Simulation summary

r²SCAN+U gives Ba2MnO3F [P4/nmm] an elastic constant (C11) of 149 GPa, an elastic constant (C12) of 79.1 GPa, an elastic constant (C13) of 65.5 GPa, an elastic constant (C33) of 135 GPa, an elastic constant (C44) of 34.9 GPa and an elastic constant (C66) of 77.5 GPa.

DFT (r2SCAN) gives monoclinic Ta2GeSi3 [C2] a density of states within about 0.2 eV of the Fermi level of 0.248 states/eV per atom, a Drude plasma energy (mean over directions) of 3.893 eV and a resistivity times mean free path, ρλ (mean over directions) of 21.35 10⁻¹⁶ Ω m².

hybrid DFT (HSE06) gives MoPd4 [I4/m] (+3% biaxial strain in the (001) plane, other dimensions held) a calculated band gap of 0.00 eV.

r²SCAN+SOC gives a neutral aluminum antisite on the arsenic site (AlAs) (site 1 of 5) in monoclinic Ga3Al3NAs5 [Pm] (24-atom supercell) a density of states within about 0.4 eV of the Fermi level of 0.170 states/eV per atom.

DFT (r2SCAN) predicts that cubic Sc4C3 [I-43d] has a field gradient Vzz (Sc) of 1.50 ×10²¹ V/m², a field gradient's asymmetry (Sc) of 0.00, a quadrupole coupling size (Sc) of 7.97 MHz, a highest NQR line (Sc) of 1.71 MHz, a field gradient Vzz (C) of 2.20 ×10²¹ V/m² and a field gradient's asymmetry (C) of 0.00.

r²SCAN+U gives monoclinic SrCeI4 [C2/c] a shear modulus of 12.1 GPa, a Young's modulus of 30.6 GPa, a Poisson ratio of 0.27, a density of 5.08 g/cm³, a hydrostatic bulk modulus of 21.9 GPa and a universal anisotropy index of 0.74.

hybrid DFT (HSE06) gives triclinic C9H6N6 [P-1] a calculated band gap of 4.32 eV.

DFT (PBEsol) gives ZnBiAsSe [R3m] an energy of formation of -0.20 eV/atom.

DFT (r2SCAN) gives the triclinic K2CdCr2O8·2H2O(01-1) surface [P-1] (outermost layer KH, subsurface O) an outer atoms move out from slab middle (H) of -0.85 Å and an outer atoms move out from slab middle (K) of -0.51 Å.

DFT (r2SCAN) predicts that rhombohedral Sr2LuSbO6 [R-3] has an electrons per atom (filled shells, Sb 5p) of 1.1, a band centre from the valence band top (filled shells, Sb 5p) of -4.27 eV, an electrons per atom (filled shells, O 2p) of 5.1 and a band centre from the valence band top (filled shells, O 2p) of -1.86 eV.

r²SCAN+U predicts that cubic Fr2KCeF6 [Fm-3m] has a magnetisation of 0.051 T.

r²SCAN+U predicts that α-MnMoO4-type CrVO4 has an energy above hull of 12 meV/atom and a density of 3.93 g/cm³.

r²SCAN+rVV10 gives orthorhombic Nb2Sb2S7 [Imm2] an energy above hull of 98 meV/atom, a cohesive energy of 4.41 eV/atom, a density of 3.89 g/cm³ and a formation energy with spin-orbit coupling of -0.712 eV/atom.

DFT (PBEsol) predicts that fcc Sn has a volume of 26.5 Å³/atom. Experiment gives Sn (I41/amd) a volume of 27.05 Å³/atom (diffraction).

r²SCAN+rVV10 gives melt-quenched amorphous AlHfON (19.6 at.% Al, 18.1 at.% Hf, 55.4 at.% O and 6.8 at.% N) (remark: a learned potential made the glass) a density of 6.625 g/cm³, a Young's modulus of 151.625 GPa, a mean coordination of the cations of 5.247, a mean bond length of 1.983 Å and a formation energy of -3.226 eV/atom.

DFT (r2SCAN) gives N substituting for S in a sheet of HfSn2S2Se4 (1 in 6) a lattice constant a of 3.669 Å, a lattice constant b of 19.81 Å, a height between the outermost atoms of 3.298 Å, a mean distance from the doped site to its 3 nearest neighbours of 2.103 Å and a change in area per atom of -1.744 %.